formula & space group & case & theory & remark & result & measured \\
\hline
Cl2 Nb1 S4 Tl5 & No. 38 & - & r²SCAN+rVV10 & - & hole mass (along c) 0.86 m_e; hole mass (along b) 0.90 m_e; hole mass (along a) 1.0 m_e & - \\
Mg2PdAg intermetallic & No. 123 & - & DFT-r2SCAN & - & shear modulus 31.6 GPa; Young's modulus 84.2 GPa; Poisson ratio 0.33; density 6.46 g/cm³; hydrostatic bulk modulus 83.1 GPa; universal anisotropy index 2.8 & - \\
monoclinic magnesium wolframate & - & - & DFT (LDA) & - & lattice constant a 4.634 Å; lattice constant b 5.617 Å; lattice constant c 4.876 Å; cell angle β 90.38 degrees & a = 4.688 Å (single crystal, 293 K, single-crystal X-ray diffraction, on the paper's own axes) \\
GeSe/PbBi2Te4 vdW heterojunction & - & - & r²SCAN+rVV10 & unreliable, as it has next to no gap & binding energy 18.24 meV/Å²; spacing 3.33 Å & - \\
magnesium palladium platinum boride Mg2Pd2Pt4B & No. 139 & - & DFT-r2SCAN & - & states at the Fermi level 0.38 per eV per atom & - \\
Hf3Pt2AuZn3 intermetallic & No. 189 & - & DFT-r2SCAN & - & permittivity at 633 nm (ε1) 9.1; permittivity at 633 nm (ε2) 27 & - \\
dicalcium manganate & No. 139 & - & r²SCAN + spin-orbit coupling & - & magnetic anisotropy constant 0.069 MJ/m³; magnetic anisotropy energy 0.035 meV per magnetic atom & - \\
Be4 Se1 Te3 & No. 115 & - & DFT-r2SCAN & - & largest shear thickness coupling k2 1.8 %; largest clamped film e31f 0.27 C/m²; largest harvesting figure 1.0 GPa & - \\
VPd6Cu5 intermetallic & No. 65 & - & DFT-r2SCAN & - & log moment slope with log volume 2.58; hydrostatic bulk modulus 171 GPa & - \\
MgZn3SeTe3 & R3m & - & evGW0@r²SCAN & - & computed smallest direct gap 2.835 eV & - \\
Sc2Pd3Au4 & C2/m & - & HISS+SOC & - & density of states within about 0.2 eV of the Fermi level 0.369 states/eV per atom & - \\
CaCO3 & C2 & temperature: 300 & Boltzmann equation in r²SCAN & - & mean width of the phonons, as a share of their frequency, at 300 K by the Boltzmann equation in r2SCAN 16.90 % & - \\
rhombohedral chromic sulfide & - & (0001) slab, terminated by half a plane of Cr over 3 S & DFT-r2SCAN & - & outer atoms move out from slab middle (Cr) -0.40 Å & - \\
In1 La6 Sb2 Te3 & No. 12 & - & r²SCAN+rVV10 & - & volume 34.5 Å³/atom & - \\
Fr1 Li1 Po2 Zn1 & No. 119 & (100) slab, 6.8 Å film & DFT-r2SCAN & - & surface electron affinity 2.97 eV & - \\
tristrontium aluminate & No. 4 & - & DFT-HSE06 & - & computed band gap 4.65 eV & Sr3Al2O6 (Pa-3): band gap 6.3 eV \\